Simulation summary

Calculations on A15 SnNb3 with PBE (remark: doubtful: it includes the strain energy of another functional's geometry) yield a formation energy per atom of -0.17 eV per atom. When NbSn0.3333 (alloy, Pm-3n) is measured, the formation enthalpy is -0.1678 eV/atom (298 K, Knudsen effusion mass spectrometry at high temperature).
With r²SCAN, we obtain for GaMoScC [P63mc] a formation energy per atom of -0.49 eV per atom.
Calculations on PtZn [Pm-3m] with MACE-MPA-0 (machine-learned potential) yield a formation energy per atom of -0.53 eV per atom.
Calculations on CrAsS [P21/c] with r²SCAN yield a formation energy per atom of -0.59 eV per atom.
With r²SCAN, we obtain for PtRhMg2 [Fm-3m] a formation energy per atom of -0.74 eV per atom.
Calculations on GeBr·H2O [Cm] with r2SCAN+rVV10 yield a formation energy per atom of -0.77 eV per atom.
Calculations on Cd2SrAs2 [P-3m1] with r2SCAN+rVV10 yield a formation energy per atom of -0.78 eV per atom.
Calculations on NbI [P63/m] with r2SCAN+rVV10 yield a formation energy per atom of -0.40 eV per atom.